Computed values

EuLi2O4Si (space group No. 152), at 300 K / r2SCAN meta-GGA / lattice thermal conductivity along the a axis within a single 100 nm grain: 2.5 W/(m K) / phonon thermal conductivity in the b direction inside one 100 nm grain: 2.5 W/(m K) / grain-interior phonon thermal conductivity parallel to c at 100 nm grain size: 2.3 W/(m K)
S5Sm2Th (space group No. 62) / r2SCAN meta-GGA / formation enthalpy: -2.36 eV per atom
Hg2Na2O6Po (space group No. 12) / r2SCAN meta-GGA / energy separation between the two highest valence bands: 0.00 eV
Cl6HgRbRh (space group No. 149) / r2SCAN+rVV10 / theoretical min. direct gap (incl. SOC): 2.27 eV
Ag5CsTe3 (space group No. 136), F on the Te site, site 4f at 0.4 0.4 0, in the growth that favours it most / r2SCAN+rVV10 with HSE06 band edges (remark: further charges may be stable) / E_f(q = +1, EF = E_VBM): 1.40 eV / E_f(q = -1, EF = E_VBM): 2.37 eV
AuCa6Ir (space group No. 163) / r2SCAN meta-GGA / σ_abs/V for a small spherical nanoparticle in water at λ = 400–700 nm: 48 μm²/μm³ / σ_abs/V for a small spherical nanoparticle in water at λ = 700–1350 nm: 6.9 μm²/μm³
RbSbTl (space group No. 12) / HSE06 hybrid DFT / theoretical band-gap energy (incl. SOC): 0.00 eV
LiAu7Al2 (space group I4/mmm), (112) surface / r2SCAN meta-GGA / E_vac − EF: 4.73 eV
MgMoF5 (space group P21/c) / r2SCAN+U / average spin moment ms per Mo site including the moments it induces: 3 μB
LiMgO4V (space group No. 63), at 10 GPa / PET-OMAD-S+D3(BJ) (machine-learned potential) / mean atomic volume: 9.6 Å3/atom [expt.: LiMgO4V (Cmcm) at ambient pressure: volume = 10.80 Å³/atom (293 K, diffraction)]
Sc2Rh5SiB2 (space group P4/mbm), electrons / r2SCAN+SOC (remark: The undoped crystal's own electrons and holes change the coefficient by 10 μV/K or more up to 10²¹ per cm³ at 300 K, up to 10²¹ at 600 K and up to 10²¹ at 900 K, and the second set's often at heavier doping and lower temperature too. Those values hang on the overlap, and on giving electrons and holes the same relaxation time. r2SCAN can close a real gap. HSE06 gives these bands no gap) / S (900 K, doping 1e+18 cm⁻³): -32 μV K⁻¹ / S (900 K, doping 1e+19 cm⁻³): -32 μV K⁻¹ / S (900 K, doping 1e+20 cm⁻³): -31 μV K⁻¹ / S (900 K, doping 1e+21 cm⁻³): -27 μV K⁻¹
LaPtAsF (space group P4/nmm) / DFT (PBEsol) / lowest zone-center optical phonon frequency (negative if imaginary): 67.41 cm-1
Cs2F12NpV3 (space group No. 166) / HSE06 hybrid DFT / theoretical Eg (one spin channel): 9.06 eV
LiMnO4·3H2O (space group P63mc) / r2SCAN+rVV10 / √⟨u_c²⟩ of H at 298 K: 0.228 Å / rms thermal displacement of H atoms normal to the c axis at 298 K: 0.183 Å
CeInRu (space group No. 12) / r2SCAN meta-GGA / unscreened plasma energy of the conduction electrons: 2.29 eV / minimum Drude plasma frequency over polarization directions: 1.70 eV / energy of the lowest plasmon mode: 11.92 eV / αs (opaque sample): 49 % / T_lum (film thickness 10 nm): 25 % / hyperbolic spectral bandwidth Δ(ħω): 0.00 eV
CdCl5MnRb (space group No. 15) / r2SCAN+U+rVV10 / magnetization M: 0.00 μB/atom
AuCd2Ni (space group No. 160) / DFT (PBEsol) / lowest zone-center optical phonon frequency (negative if imaginary): 47.81 cm-1
defect chalcopyrite Al2HgSe4 / r2SCAN+SOC / Eg (r2SCAN+SOC): 1.82 eV
Co9TiV2 (space group No. 123) / r2SCAN meta-GGA / magnetisation μ0M: 0.57 T / spin polarization P at the Fermi energy: -93 %
AgCaSbTe3 (space group No. 11), Sr on the Ag site, in the growth that favours it most / r2SCAN+rVV10 with HSE06 band edges / ΔHf (EF = E_VBM + Eg/2): 1.98 eV
Ag7S6Ta (space group No. 7), Sr on the Ag site, site 2a at 0.83 0.34 0.57, in the growth that favours it most / r2SCAN with HSE06 band edges / E_f(q = +1, EF = E_VBM): -0.24 eV / E_f(q = 0, EF = E_VBM): 1.43 eV
Ti5Sn (space group Cmmm) / r2SCAN meta-GGA / DOS at EF with SOC: 0.60 per eV per atom
InBi (indium monobismuthide) (space group No. 216) / r2SCAN+rVV10 / closest In–Bi contact distance: 2.91 Å
PS4SrTl (space group No. 62) / r2SCAN and r2SCAN+rVV10 / electronic part of the relative permittivity (εel): 5.07 / optical refractive index: 2.25 / birefringence: 0.111 / below-bandgap Fresnel reflectance: 0.148 / optical polarizability: 24.3 Å³ per formula unit / highest polar LO phonon frequency: 590 cm-1
Ba4As (space group I4/m) / DFT (PBEsol) / electronic DOS in a window of about ±0.4 eV centered on the Fermi energy: 1.074 states/eV per atom
RbNiBr3 (rubidium nickel tribromide) (space group No. 194), (11-20)-oriented surface, top layer half a layer of RbNiBr, then Br / r2SCAN+U+rVV10 / surface energy: 0.43 J/m²
Ti3NbMn (space group C2/m) / r2SCAN meta-GGA / interband contribution to ε2 at 3 eV: 21 / interband contribution to ε2 at 5 eV: 9.8
AlCOSc (space group No. 186) / derived from AMSET without the carriers' screening of phonons (r2SCAN's bands fitted to HSE06's, with spin-orbit coupling), and from the phonons' Boltzmann equation (r2SCAN) / figure of merit zT at 900 K and optimal electron doping, with κl scaled from its 300 K value: 0.22
LaMg6Sn2 (space group P4/mmm) / r2SCAN meta-GGA / formation enthalpy: -0.29 eV per atom
Ba3GeO4 (space group No. 123) / HSE06 hybrid DFT / theoretical minimum direct band gap: 1.654 eV / median optical transition energy: 6.987 eV
O6Si2Zr (space group No. 15), Si antisite on the Zr site / r2SCAN with HSE06 band edges (remark: further charges may be stable) / luminescence band width at room temperature for capture of an electron by the defect with charge +1: 0.90 eV
Ca2Sb2O7 (space group Imma) / r2SCAN shifted to the HSE06 gap / static index of refraction (electronic only): 1.85 / electronic part of the relative permittivity (εel): 3.44 / RI at 589 nm: 1.88 / optical birefringence (λ → ∞): 0.012 / birefringence (λ = 589 nm): 0.012 / Abbe number Vd: 42